Calculated properties

CuFeF6 (space group R-3) was studied in r2SCAN+U, where its shear modulus equals 42.1 GPa, its Young's modulus equals 89.6 GPa, its Poisson ratio equals 0.06, its density equals 4.07 g/cm³, its hydrostatic bulk modulus equals 28.0 GPa and its universal anisotropy index equals 3.0.
Within WC, LaCoSn4 (space group Cmcm) (remark: doubtful: it includes the strain energy of another functional's geometry) is found to have an energy of formation of -0.37 eV/atom.
Within r2SCAN+rVV10, Im-3m Na(110) on Fd-3m Mg2GeO4(110) is found to have a shortest distance across of 2.23 Å and an interface dipole of -1.98 eV.
Within r2SCAN, ScGa2AlN4 (space group I-4) is found to have a hole mass (harmonic mean over directions) of 2.666 m_e, a shear modulus (Hill average) of 80.69 GPa, a Young's modulus (Hill average) of 211.1 GPa, an elastic constant C11 of 247.6 GPa and an elastic constant C12 of 148.5 GPa.
TiPtCu (space group P4/nmm) was studied in HSE12s, where its volume equals 14.6 Å³/atom.
Within r2SCAN + SOC, Ag2HgGeTe3Se (space group Cm) (remark: The undoped crystal's own electrons and holes change the coefficient by 10 μV/K or more up to 10¹⁸ per cm³ at 300 K, up to 10¹⁹ at 600 K and up to 10²⁰ at 900 K, and the second set's often at heavier doping and lower temperature too. Those values, of which some even have their sign reversed, hang on the gap, and on giving electrons and holes the same relaxation time. r2SCAN usually makes a gap too narrow. HSE06 gives these bands a gap of 0.38 eV) is found to have a undoped Seebeck coefficient (300 K) of -72 μV/K, a undoped Seebeck coefficient (600 K) of -93 μV/K and a undoped Seebeck coefficient (900 K) of -94 μV/K.
layered perovskite strontium pyroniobate (space group Cmc21) was studied in a search for surface states (r2SCAN), where its calculated reach of empty surface states into the gap equals 0.00 eV, its calculated reach of filled surface states into the gap equals 0.03 eV and its calculated part of the gap that surface states fill equals 0.03 eV.
Within HSE06, Tl2Ba2Ca3Cu4O12 (space group I4/mmm) is found to have a sizes of the largest moments within atomic spheres (Cu) of 0.65 μB.
Hf2P (space group Pnnm) was studied in r2SCAN, where its shear modulus equals 83.8 GPa, its Young's modulus equals 213 GPa, its Poisson ratio equals 0.27, its density equals 11.7 g/cm³, its hydrostatic bulk modulus equals 155 GPa and its universal anisotropy index equals 0.32.
Antisite As on the Al sublattice (As_Al) in quartz-type aluminium arsenate was studied in DD-RSH-CAM (remark: further charges may be stable), where its transition level above valence band (+2/0) equals 4.63 eV and its transition level below conduction band (+2/0) equals 4.65 eV.
Ru2Co2Cu (space group I4mm) was studied in PBEsol (remark: without LO-TO splitting), where its top optical phonon equals 288 cm-1.
La2ZrPt3Si4 (space group P-4m2) was studied in r2SCAN, where its states at the Fermi level per eV per atom of its element (La 5d) equals 0.41, its states at the Fermi level per eV per atom of its element (La 4f) equals 0.068, its states at the Fermi level per eV per atom of its element (Zr 4d) equals 0.76, its states at the Fermi level per eV per atom of its element (Pt 5d) equals 0.21 and its states at the Fermi level per eV per atom of its element (Si 3p) equals 0.26.
Within PBEsol, GaAlBAs3 (space group Cm) is found to have a bulk modulus of 86 GPa.
Ba2AlGeP (space group P21/m) (at 300 K) was studied in r2SCAN+rVV10, where its median free path (heat carriers) equals 24 nm, its median speed (heat carriers) equals 1.8 km/s and its median lifetime (heat carriers) equals 13 ps.
Within LDA, rutile germanium oxide (space group P42/mnm) (+5.4% shear strain between [001] and [100]) is found to have a mean electronic relative permittivity of 4.330 and a long-wavelength refractive index (mean over directions) of 2.081. In the lab, unstrained GeO2 (P42/mnm) shows an electronic permittivity of 4.1 (in the basal plane). In the lab, unstrained GeO2 (crystalline, 6-coordinated Ge, P42/mnm) shows a refractive index of 2.016 (at 589 nm, mean over crystal directions if anisotropic).
SiGe(100) covered by Zr5Si3 was studied in r2SCAN, where its interface energy equals 0.83 J/m².